{"formula": "AgAlSe2 (101)/MgGeP2 (101) interface, fit 2", "xc": "r2SCAN+rVV10", "distance between the closest film and substrate atoms [Å]": 2.30}
{"formula": "O12 Pu1 Sc6", "sg": "R-3", "xc": "r2SCAN", "E_above_hull [meV per atom]": 17, "atomisation energy per atom [eV per atom]": 6.83, "theoretical density [g/cm3]": 5.23, "spin-orbit-corrected formation energy per atom [eV per atom]": -3.624}
{"formula": "Al1 Ba1 Pt2", "sg": "Pmmn", "xc": "r2SCAN", "ratio of absorption cross-section to particle volume for a small sphere suspended in water at wavelengths of 400 to 700 nm [μm²/μm³]": 19, "ratio of absorption cross-section to particle volume for a small sphere suspended in water at wavelengths of 700 to 1350 nm [μm²/μm³]": 5.2}
{"formula": "Ba1 Nb1 O8 P2", "sg": "C2/m", "xc": "r2SCAN", "hole effective mass along [010] [mₑ]": 5.4}
{"formula": "C5H4ClNO", "sg": "Fdd2", "xc": "r2SCAN+rVV10", "Bader volume averaged over C sites [Å^3]": 9.6, "Bader volume averaged over H sites [Å^3]": 5.2, "Bader volume averaged over O sites [Å^3]": 17.8, "Bader volume averaged over N sites [Å^3]": 14.6, "Bader volume averaged over Cl sites [Å^3]": 28.9}
{"formula": "Ba1 Ga1 Zn1", "sg": "Imm2", "xc": "r2SCAN", "11 component of the elastic stiffness tensor in Voigt notation [GPa]": 71.0, "12 component of the elastic stiffness tensor in Voigt notation [GPa]": 19.4, "13 component of the elastic stiffness tensor in Voigt notation [GPa]": 26.3, "22 component of the elastic stiffness tensor in Voigt notation [GPa]": 57.0, "23 component of the elastic stiffness tensor in Voigt notation [GPa]": 21.8, "33 component of the elastic stiffness tensor in Voigt notation [GPa]": 31.7}
{"formula": "Au1 Pd2 Sn1", "sg": "P3m1", "xc": "PET-OMat-S (machine-learned potential)", "single-crystal elastic constant C44 [GPa]": 22.92, "polycrystalline Poisson's ratio ν (Hill average)": 0.459, "longitudinal sound speed in the polycrystalline material [km/s]": 2.973, "aggregate shear-wave velocity V_S [km/s]": 0.819, "Debye temperature from elastic constants [K]": 105.0}
{"formula": "Bi1 Cu1 Zr1", "sg": "P4/nmm", "case": "(001) face", "xc": "r2SCAN+rVV10", "work function φ [eV]": 3.97}
{"formula": "β-AlxIn1−xGaO3 (x = 0.75)/β-Al0.75In0.5Ga0.75O3 interface on a (−201) β-Al0.75In0.5Ga0.75O3 substrate", "xc": "a dielectric-dependent hybrid + spin-orbit coupling", "conduction band step from β-Al0.75In0.25GaO3 to β-Al0.75In0.5Ga0.75O3 [eV]": -0.188, "calculated band gap of β-Al0.75In0.25GaO3 [eV]": 5.305, "calculated band gap of β-Al0.75In0.5Ga0.75O3 [eV]": 4.957}
{"formula": "hcp Ta", "sg": "P63/mmc", "xc": "AM05", "atomic volume [Å³/atom]": 18.1, "observed": "Ta (P-421m): volume 18.44 Å³/atom (295 K, diffraction)"}
{"formula": "Co2 Ga2 Ir1 Mn2 Pd1", "sg": "P-4m2", "case": "at a pressure of 8 GPa", "xc": "PBEsol", "atomic volume [Å³/atom]": 12.3}
{"formula": "BaEuO2", "sg": "R-3m", "xc": "r2SCAN", "calculated band gap E_g [eV]": 0.00}
{"formula": "Cs2S (001)/Si (100) interface, fit 2", "xc": "r2SCAN+rVV10", "work of separation [J/m^2]": 0.820, "shortest nearest-neighbor distance across the interface [Å]": 2.18, "interfacial dipole [eV]": -3.27}
{"formula": "Ca2 O8 Ru3", "sg": "C2/m", "case": "(100) face, Ca termination above 2 O", "xc": "r2SCAN", "isotropic surface stress f (tensile positive) [N/m]": 0.9}
{"formula": "F1 H3 K1 O4 P1", "sg": "P21/c", "xc": "r2SCAN", "46 component of the elastic stiffness tensor in Voigt notation [GPa]": -5.4}
{"formula": "Al1 Se1", "sg": "P63/mmc", "xc": "r2SCAN+rVV10", "exfoliation energy [meV Å⁻²]": 14.4, "E_exf per atom [meV per atom]": 44, "monolayer ionization potential [eV]": 6.07, "electron affinity of the monolayer [eV]": 3.78}
{"formula": "Cu2 Ni4 Y3", "sg": "C2/m", "xc": "r2SCAN", "modulus of rigidity (G) [GPa]": 34.7, "tensile modulus [GPa]": 93.9, "Poisson ratio (ν)": 0.35, "theoretical density [g/cm3]": 6.85, "bulk modulus [GPa]": 106, "A^U": 0.81}
{"formula": "Cu6Al2B", "sg": "Fm-3m", "xc": "r2SCAN", "theoretical density [g/cm3]": 6.943, "nearest-neighbor distance averaged over all atoms [Å]": 2.119, "length of lattice vector a [Å]": 7.529, "average Cu-site bond length (first coordination sphere) [Å]": 1.964}
{"formula": "La1 O1 P1 Pd1", "sg": "P4/nmm", "xc": "r2SCAN", "principal component of the electric field gradient at the lanthanum site [×10²¹ V/m²]": 8.62, "EFG asymmetry parameter η at the La site": 0.00, "magnitude of the La quadrupole coupling constant [MHz]": 42.9, "frequency of the uppermost La NQR line [MHz]": 9.20, "principal component of the electric field gradient at the phosphorus site [×10²¹ V/m²]": 0.21, "EFG asymmetry parameter η at the P site": 0.00}
{"formula": "Ca1 La4 Zn5", "sg": "P4/mmm", "xc": "BLYP", "electronic DOS in a window of about ±0.2 eV centered on the Fermi energy [states/eV per atom]": 0.908}
{"formula": "Ba2SnS4", "sg": "P21/m", "xc": "r2SCAN+rVV10", "Bader volume averaged over Ba sites [Å^3]": 27.1, "Bader volume averaged over Sn sites [Å^3]": 17.3, "Bader volume averaged over S sites [Å^3]": 33.4}
{"formula": "Ca1 Cd2 Pd1", "sg": "Pnma", "xc": "r2SCAN", "Pd–Cd nearest-neighbor distance [Å]": 2.77, "Ca–Pd nearest-neighbor distance [Å]": 2.94}
{"formula": "Cd2 Ga1 Pt3", "sg": "R-3m", "xc": "r2SCAN", "ε_2^inter(3 eV)": 11, "ε_2^inter(5 eV)": 6.8}
{"formula": "In1 Si1", "sg": "P-3m1", "xc": "r2SCAN", "heat of formation [eV per atom]": 0.10}